Calculated properties

AlN, uniaxial [11-20] strain of +1.5% / GGA-PBEsol / volume per atom 10.6 Å^3/atom [experimental value: unstrained AlN (P63mc): volume = 10.43 Å³/atom (diffraction)]
Al3As2P (I-4m2) / GGA-PBE / volume per atom 22.8 Å^3/atom
Li2P2Th (P-3m1) / r²SCAN / volume per atom 20.8 Å^3/atom
α-MoB2 (P6/mmm) / r²SCAN / volume per atom 8.7 Å^3/atom [experimental value: volume = 8.27 Å³/atom (diffraction)]
N2O2Rb3Re (Pmn21) / GGA-PBE / volume per atom 24.9 Å^3/atom
antifluorite Li2S (Fm-3m) / WC / volume per atom 15.6 Å^3/atom [experimental value: volume = 15.62 Å³/atom (diffraction)]
TeZn / GGA-PBEsol / volume per atom 27.9 Å^3/atom [experimental value: volume = 28.08 Å³/atom (diffraction)]
AlInN2 (Cm) / GGA-PBE / volume per atom 13.2 Å^3/atom